{"formula": "Au1 Zn1", "sg": "I41/amd", "xc": "DFT (r2SCAN)", "rigidity modulus [GPa]": 32.8, "Young's modulus E [GPa]": 91.2, "Poisson's ratio": 0.39, "ρ_calc [g cm⁻³]": 13.9, "bulk modulus [GPa]": 136, "universal anisotropic index": 1.9, "measured": "Au1 Zn1 (Pm-3m): bulk modulus 122 GPa (neutron scattering in a pressure cell)"}
{"formula": "Al1 Sc1 Zn1", "sg": "P-6m2", "xc": "DFT (r2SCAN)", "rigidity modulus [GPa]": 70.6, "Young's modulus E [GPa]": 167, "Poisson's ratio": 0.18, "ρ_calc [g cm⁻³]": 4.30, "bulk modulus [GPa]": 86.9, "universal anisotropic index": 0.23}
{"formula": "Na9 Sn4", "sg": "P63/mmc", "xc": "DFT (r2SCAN)", "rigidity modulus [GPa]": 11.1, "Young's modulus E [GPa]": 28.0, "Poisson's ratio": 0.26, "ρ_calc [g cm⁻³]": 3.12, "bulk modulus [GPa]": 19.6, "universal anisotropic index": 0.91}
{"formula": "Ca1 Ni3 O14 P4", "sg": "P21/c", "xc": "r²SCAN+U", "rigidity modulus [GPa]": 59.6, "Young's modulus E [GPa]": 152, "Poisson's ratio": 0.27, "ρ_calc [g cm⁻³]": 3.87, "bulk modulus [GPa]": 109, "universal anisotropic index": 0.18}